Computed values

1. YCuS2 (Pnma, no. 62), (101)-oriented surface: DFT-r2SCAN surface energy 0.6 J/m²
2. C10H10K2O8S2 (P21/c, no. 14): r2SCAN+rVV10 bulk/shear modulus ratio 3.26, longitudinal sound velocity vL 3.99 km/s, vt 1.86 km/s, average elastic wave velocity vm 2.10 km/s, Debye temperature TD 281 K, glass limit of κ_lat 0.87 W/m·K
3. Ca2Sb2O7 (Imma, no. 74): r2SCAN+rVV10 mass density 5.21 g/cc, decomposition energy ΔEd (compound minus competing phases) -88 meV atom⁻¹, cohesion energy 5.15 eV/atom
4. LaAuAlSi2 (I4mm, no. 107): SCAN+rVV10 average volume per atom 19 Å3/atom
5. BaAg2ZnGa (Imm2): DFT-r2SCAN lightness (L*) 86, colour parameter a* -3, CIELAB b* (+ yellow, − blue) 3, chroma in the CIE L*a*b* colour space 4
6. CuPSe3 (P42/mnm, no. 136): r2SCAN shifted to the HSE06 gap long-wavelength limit of the optical refractive index n∞ 2.86, ε∞ 8.21, n at 589 nm 3.22, double refraction at long wavelengths 0.311, 589 nm birefringence 0.362, photon energy hν at the 1 per micron onset of direct absorption 1.57 eV
7. Sc3OsC4 (C2/m, no. 12): HSE06+SOC undoped Seebeck coefficient α at room temperature (scattering rate ∝ DOS) -15 μV/K, undoped Seebeck coefficient α at 600 K (scattering rate ∝ DOS) -9 μV/K, undoped Seebeck coefficient α at 900 K (scattering rate ∝ DOS) 4 μV/K
8. CaMgSn (Pnma, no. 62): DFT-r2SCAN DOS(EF) 0.036 per eV per atom
9. Rh5Al3 (Cmmm, no. 65): HSE12 theoretical band gap 0.0 eV
10. Cu2MgSe2 (Pnnm, no. 58): DFT-r2SCAN minimum Cu–Se interatomic distance 2.44 Å, minimum Cu–Mg interatomic distance 2.66 Å
11. delafossite PtCoO2, substitutional rhenium impurity at the cobalt site (Re_Co), 1 in 7: DFT (LDA) largest on-site spin moment 1.446 Bohr magnetons
12. ordered Ta1.5Nb0.5WRu (Pmm2, no. 25), neutral ruthenium monovacancy (V_Ru), 32-atom cell: DFT-r2SCAN avg. 1NN radial relaxation around the defect (+ outward, − inward) -0.048 Å, max. displacement of host atoms 0.052 Å
13. Y2MgZrO6 (P21/c, no. 14): DFT-r2SCAN bulk elastic modulus 157 GPa
14. ScNiZn2 (F-43m, no. 216): DFT-r2SCAN ħω_p (intraband, unscreened) 5.16 eV, lowest plasmon energy ħω_pl 13.88 eV, plasmonic FOM (−Re ε/Im ε) at 633 nm 0.67, total solar absorptance of an opaque surface 38 %, visible light transmittance of a 10 nm film 41 %, average interband ε₂ between 800 and 2500 nm 34
15. Y4RuCl4 (C2/c, no. 15): r2SCAN+rVV10 shifted to the HSE06 gap theoretical absorption onset relative to the band gap 0.21 eV, photon energy hν at the 10 per micron onset of direct absorption 1.56 eV, direct-transition absorption coefficient α(589 nm) 32 per μm, theoretical maximum power conversion efficiency of a 0.5 μm thick solar cell from direct absorption 27.0 %
16. Cu4ZnFeGe2S8 (Amm2, no. 38): DFT-r2SCAN density-of-states mass of conduction electrons 8.6 m_0, effective density of states for electrons at room temperature 6.3e+20 cm⁻³, energy of the next same-spin conduction band above the lowest conduction band 0.00 eV, mh* 1.5 m_0, density-of-states mass md* for holes 2.2 m_0, NV (300 K) 8e+19 cm⁻³
17. GeF2 (P212121, no. 19): r2SCAN+rVV10 average volume per atom 15 Å3/atom [measured: volume 16.73 Å³/atom (diffraction)]
18. C7H19CoN12 (P-1, no. 2): r2SCAN+rVV10 shifted to the HSE06 gap principal refractive index at 589 nm (49° from b) 1.71, 589 nm refractive index along an indicatrix axis inclined at 38° to a 1.90, refractive index at 589 nm at 54° to the c axis 1.93
19. Bi2O(PO4) (C2/c): DFT-r2SCAN first moment of the normalized bismuth partial phonon density of states 100 1/cm, first moment of the normalized phosphorus partial phonon density of states 622 1/cm, first moment of the normalized oxygen partial phonon density of states 443 1/cm
20. BaHfSb2 (R-3m, no. 166): DFT-HSE06 theoretical band gap 0.0 eV
21. PrCr2Al20 (Fd-3m, no. 227): DFT-r2SCAN average volume per atom 16 Å3/atom [measured: volume 16.61 Å³/atom (298 K, diffraction)]
22. YAlO3 (Cmcm, no. 63), (110)-oriented surface, top layer AlO, then Y2AlO3: DFT-r2SCAN change in distance of the outermost Al atoms from the slab midplane on relaxation -1.04 Å, change in distance of the outermost O atoms from the slab midplane on relaxation -1.24 Å
23. YNiPdSi2 (I-4m2): DFT-r2SCAN real part of the dielectric function at 633 nm -3.0, imaginary dielectric function ε2(633 nm) 9.8
24. SnZrCl6 (R-3, no. 148), -0.8% uniaxial strain along [0001]: DFT-HSE06 average volume per atom 29 Å3/atom